DFT results

ZnGeSb2 (space group R3m) | PBEsol+D3(BJ) | formation energy 0.13 eV/atom
ordered Hf2In0.5Ga0.5N (space group P-6m2, #187) | LDA | formation energy -1.35 eV/atom
PdPaS3 (space group P21/c) | r²SCAN | formation energy -1.28 eV/atom
In3O5 (space group Cmcm, #63) | r²SCAN | formation energy -1.51 eV/atom
Mg2Pd3Sc (space group P4/mmm, #123) | HSE06 | formation energy -0.95 eV/atom
KOsOCl4 (space group C2/m) | r2SCAN+rVV10 | formation energy -1.28 eV/atom
Cd2Zn2SSe3 (space group P3m1) | r²SCAN | formation energy -0.81 eV/atom
CoGe3Pd2Ti3 (space group Amm2, #38) | r2SCAN+rVV10 (remark: doubtful: it includes the strain energy of another functional's geometry) | formation energy -0.66 eV/atom
Ag3O12V4 (space group P1, #1) | r2SCAN+U+rVV10 | formation energy -1.75 eV/atom
orthorhombic HgO | r2SCAN+rVV10 | formation energy -0.45 eV/atom [observed: formation enthalpy = -90.83 kJ/mol (yellow, orthorhombic, 298 K)]
AlCo2Ti (space group P4/mmm, #123) | GGA-PBEsol | formation energy -0.56 eV/atom [observed: AlCo2Ti (Fm-3m): formation enthalpy = -220 kJ/mol (powder, 298 K, high-temperature direct synthesis calorimetry)]
PtRh3 (space group I4/mmm, #139) | RPA@r2SCAN | formation energy -0.03 eV/atom
AlLa3Pd6Zn2 (space group P-3m1, #164) | r²SCAN | formation energy -0.72 eV/atom
AsIr4Sb3Te4 (space group Cm, #8) | MACE-MPA-0 (machine-learned potential) | formation energy -0.42 eV/atom
In3Pd2 (space group P-3m1, #164) | vdW-DF2 | formation energy -0.34 eV/atom [observed: formation enthalpy = -0.5726 eV/atom (powder, 320 K, liquid-tin solution calorimetry)]
NiRhY4 (space group C2/c, #15) | r²SCAN | formation energy -0.40 eV/atom
cubic Laves phase GdPt2 | PET-OMATPES (a learned potential that was trained on r2SCAN), at its own relaxed structure and not DFT's | formation energy -1.16 eV/atom [observed: formation enthalpy = -299.9 kJ/mol (powder, direct synthesis calorimetry)]
Fe5Ir2Rh (space group I4/mmm, #139) | r²SCAN | formation energy -0.19 eV/atom
GaY5 (space group P4/mmm, #123) | r²SCAN | formation energy -0.20 eV/atom
NNa2O5W2 (space group P4/mmm, #123) | r²SCAN | formation energy -2.01 eV/atom
S3SnTeTi (space group P3m1, #156) | PET-OMAD-S (machine-learned potential) (remark: doubtful: it includes the strain energy of another functional's geometry) | formation energy -0.72 eV/atom
Fr2Mn2BrCl5 (space group Amm2) | r²SCAN (remark: not the ground state) | formation energy -1.90 eV/atom
PoS2 (space group C2/m) | r2SCAN+rVV10 | formation energy 0.00 eV/atom
ordered Ge0.4Si0.6 (space group C2/c, #15) | LDA (remark: doubtful: it includes the strain energy of another functional's geometry) | formation energy 0.01 eV/atom
Pt2Ti3W (space group P4/mmm, #123) | GGA-PBEsol | formation energy -0.64 eV/atom
K4S7V2 (space group C2/m, #12) | r2SCAN+rVV10 | formation energy -1.23 eV/atom
Ga2NiPtZr8 (space group P422, #89) | SevenNet-l3i5 (machine-learned potential) | formation energy -0.47 eV/atom
MgCu2Zn3 (space group P63/mmc) | r²SCAN | formation energy -0.08 eV/atom
NaGdTe2 (space group R-3m) | r2SCAN+rVV10 | formation energy -1.55 eV/atom
AgTe2Y (space group R3m, #160) | HSE06+D3(BJ) | formation energy -0.78 eV/atom
Al2Pt2Zn (space group P-3m1, #164) | r²SCAN | formation energy -0.90 eV/atom
CsLuF4 (space group Cmcm) | r²SCAN | formation energy -3.91 eV/atom